Simulation summary

[r2SCAN+U] Ti3V2O9 (C2/c), absolute temperature 600 K: lattice contribution to the thermal conductivity parallel to a = 3.7 W m-1 K-1, lattice thermal conductivity along the b axis = 3.5 W m-1 K-1, lattice part of the thermal conductivity along c = 3.7 W m-1 K-1
[r2SCAN+rVV10] KNaSe (Pnma): rms displacement of Se along the a axis at 298 K = 0.121 Å, b-axis RMS displacement of Se at 298 K = 0.115 Å, root-mean-square displacement of selenium along the c axis at 298 K = 0.126 Å
[r2SCAN] YbOsB2 (Pnma): worst-axis resistivity scaling figure of merit ρ_0 × λ = 312 ×10⁻¹⁶ Ω m²
[rMS-RPBEl] TaW4Ru (P-3m1): D(E) averaged from about 0.2 eV below to about 0.2 eV above E_F = 0.732 states/eV per atom
[r2SCAN] Zr2Pt9Cu (P4/mmm): plasma frequency = 4.03 eV, root mean square (RMS) electron velocity on the Fermi surface = 3.60 ×10⁵ m/s, λ × ρ_0 = 11.9 ×10⁻¹⁶ Ω m², minimum plasma frequency = 3.46 eV, maximum plasma energy ħω_p = 4.29 eV, resistivity–mean free path product along the best axis = 10.4 ×10⁻¹⁶ Ω m²
[HSE12s] CO2 (P6222): calculated direct band gap = 9.365 eV
[optB88-vdW] ordered MoSe1.5Te0.5 (C2/m), free-standing 2D crystal, 1 ML: calculated E_g = 1.3 eV [lab value: MoSe1.5Te0.5 (alloy, P63/mmc): optical gap 1.42 eV (1 layer, photoluminescence peak)]
[HSE06+D3] cyclohexasulfur (S), pressure: 1 GPa: calculated direct band gap = 3.305 eV
[r2SCAN+rVV10 with HSE06 band edges] CdGa4Sb4Se (R3m), Se antisite on the Sb site (Se(Sb)), lattice site 3a (0 0 0.95), growth environment most favourable for its incorporation: defect formation energy at the valence band maximum (q = +1) = 0.15 eV, defect formation energy at the valence band maximum (q = 0) = 0.94 eV
[r2SCAN] HfZrCSe (P-6m2): calculated E_g = 0.0 eV
[r2SCAN] WMo2Al8 (C2/m): solar absorptance at zero transmittance = 51 %, daylight transmittance of a 10 nm film = 18 %, hyperbolic bandwidth = 0.00 eV, ⟨ε_2^inter⟩ (800–2500 nm) = 8.9
[AM05] CaAuP (11-20) (P63/mmc), 4.2-Å-thick slab: valence band maximum below the vacuum level = 3.6 eV
[rVV10] LiSbS (P21/m): calculated E_g = 0.0 eV
[r2SCAN] Pd2RhSe4 (P-1): σ_abs/V for a small spherical nanoparticle in water at λ = 400–700 nm = 17 μm²/μm³, σ_abs/V for a small spherical nanoparticle in water at λ = 700–1350 nm = 5.3 μm²/μm³
[HSE06] NaNiH3 (Pm-3m): magnitude of the largest Ni magnetic moment within atomic spheres = 1.14 μB
[r2SCAN] KB3N2H12 (Cmcm): ΔE_hull = 67 meV per atom, cohesive energy = 3.56 eV per atom, volumetric mass density = 1.03 g/cm3